DFT results

compound, space group, case, measured, theory, remark, result
bismuth cobalt tin oxide (Bi2CoSnO6), "R3, no. 146", -, -, r2SCAN+U+rVV10, -, mass per unit volume 8.69 g/cm^3; energy relative to competing phases 40 meV/atom
3C-SiC, -, -, "density 3.21 g/cm³ (β, cubic, theoretical), cohesive energy 6.48 eV per atom (with the zero-point energy taken out)", r2SCAN meta-GGA, -, mass per unit volume 3.22 g/cm^3; energy relative to competing phases -294 meV/atom; cohesive energy (E_coh) 6.44 eV per atom
La-Ir compound La2Ir, "R-3m, no. 166", -, -, r2SCAN meta-GGA, -, mass per unit volume 7.89 g/cm^3; cohesive energy (E_coh) 5.68 eV per atom; DOS at the Fermi level 0.929 per eV per atom
Mn4FeRu3Ni4In4, "P-43m, no. 215", -, -, r2SCAN meta-GGA, -, mass per unit volume 9.194 g/cm^3; ⟨dNN⟩ 2.637 Å; a-axis length 6.126 Å; In-site bond length averaged over the 14 nearest neighbours 2.829 Å
non-crystalline Si0.85Sr0.15OxNy (N/(N+O) = 0.52), -, -, -, r2SCAN+rVV10, a learned potential made the glass, dens. 3.04 g/cm^3
Sc-Ru-Al compound Sc4RuAl, "F-43m, no. 216", -, -, r2SCAN meta-GGA, -, mass per unit volume 4.12 g/cm^3
Cu3PS4, "I-42m, no. 121", -, -, r2SCAN meta-GGA, -, mass per unit volume 4.23 g/cm^3; energy relative to competing phases 6 meV/atom; cohesive energy (E_coh) 3.73 eV per atom
Sc3BO6, "Cmc21, no. 36", -, -, r2SCAN+rVV10, -, mass per unit volume 4.01 g/cm^3; energy relative to competing phases 50 meV/atom; cohesive energy (E_coh) 7.15 eV per atom
ZnNi3B4O10, "P1, no. 1", -, -, r2SCAN+U, -, mass per unit volume 4.35 g/cm^3; energy relative to competing phases 19 meV/atom
Dy2O2S, "P63/mmc, no. 194", -, Dy2O2S (P-3m1): density 7.88 g/cm³ (X-ray), r2SCAN meta-GGA, -, mass per unit volume 7.87 g/cm^3; energy relative to competing phases 12 meV/atom
a-Co84Ta16, -, -, -, r2SCAN meta-GGA, a learned potential made the glass, mass density ρm 10.89 g/cm^3; mean number of nearest neighbours 12.5; average nearest-neighbor bond length 2.575 Å; formation energy 0.0650 eV per atom
copper indium telluride (Cu3InTe4), "I-42m, no. 121", -, -, r2SCAN+rVV10, -, mass per unit volume 6.27 g/cm^3; energy relative to competing phases 6 meV/atom; cohesive energy (E_coh) 3.31 eV per atom; DOS at the Fermi level 0.60 per eV per atom
nickel palladium fluoride (NiPdF2), "R-3m, no. 166", -, -, r2SCAN+U+rVV10, -, mass per unit volume 6.03 g/cm^3
Ni2SiO4, "Fd-3m, no. 227", biaxially strained by +1% in the (001) plane, "unstrained Ni2SiO4 (spinel, Fd-3m): density 5.351 g/cm³ (single crystal, 298 K)", r2SCAN meta-GGA, -, mass per unit volume 5.286 g/cm^3; ⟨dNN⟩ 1.773 Å; minimum first-shell coordination distance d_min of Ni 2.050 Å; longest Ni–neighbour distance in the first coordination sphere 2.080 Å; strain along the (001) plane normal -0.797 %
Ta2NbTe2Se4, P3m1, -, -, r2SCAN+rVV10, -, mass per unit volume 7.65 g/cm^3
amorphous Ni61Si23Mg16, -, -, -, r2SCAN meta-GGA, a learned potential made the glass, mass density ρm 6.395 g/cm^3; mean number of nearest neighbours 12.127; average nearest-neighbor bond length 2.562 Å; formation energy -0.338 eV per atom